{"formula": "rock-salt NdSe", "sg": "Fm-3m", "xc": "r2SCAN+rVV10", "volume [Å³/atom]": 26.3, "experiment": "volume 24.25 Å³/atom (diffraction)"}